{"compound": "NaCa4Nb3S12", "space_group": "P2_1/c", "system": "gap: HSE06, wavelength: 589, thickness: 500", "method": "r²SCAN with independent particles and HSE06's gap, where absorption reaches 1 per μm", "optical absorption edge taken at α = 1 μm⁻¹ [eV]": 3.11}
{"compound": "pyrite FeS2", "method": "PBEsol", "lowest zone-center optical phonon frequency (negative if imaginary) [1/cm]": 221.9, "mean κ_lat (T = 300 K) [W/m·K]": 51.00, "κl,avg (300 K, no isotope scattering) [W/m·K]": 55.30, "observed": "thermal conductivity = 37.9 W/(m K) (pyrite, 273 K)"}
{"compound": "CuCNO", "space_group": "Cmcm", "method": "r²SCAN+rVV10", "remark": "without LO-TO splitting", "highest-frequency Γ mode without LO–TO splitting [1/cm]": 2148}
{"compound": "hcp Hf", "space_group": "P63/mmc", "system": "at 3 GPa", "method": "PBE", "volume per atom [Å³/atom]": 22.0, "observed": "Hf (P63/mmc) at ambient pressure: volume = 22.35 Å³/atom (diffraction)"}
{"compound": "Hg2O", "space_group": "Cmcm", "method": "HSE06", "calculated VBM–CBM gap [eV]": 1.15}
{"compound": "BaWO4", "space_group": "P6_222", "method": "r2SCAN", "density [g/cm³]": 4.63, "formation energy with respect to competing phases [meV atom⁻¹]": 72, "E_coh [eV/atom]": 6.36, "observed": "BaWO4 (tetragonal, I41/a): density = 6.4 g/cm³"}
{"compound": "RbAg2F6", "space_group": "Aea2", "method": "r2SCAN", "maximum on-site magnetic moment [μB]": 0.39, "saturation magnetic polarisation Js [T]": 0.00, "min(E_non-FM) − EFM [meV per magnetic atom]": -38}
{"compound": "NaAuBr4", "space_group": "P-1", "method": "r²SCAN+rVV10", "volume per atom [Å³/atom]": 29.9}
{"compound": "VIr3", "space_group": "Pm-3m", "method": "PBEsol", "incompressibility [GPa]": 357}
{"compound": "Mg3Fe2O4(OH)4", "space_group": "P-3m1", "method": "HSE06+D3", "calculated VBM–CBM gap [eV]": 3.29}
{"compound": "O3-NaScO2", "method": "r2SCAN", "volume per atom [Å³/atom]": 11.6, "observed": "volume = 11.77 Å³/atom (diffraction)"}
{"compound": "Ag3Zn2SbO6", "space_group": "C2/m", "method": "r²SCAN+rVV10", "magnetic moment per atom [μB/atom]": 0.00}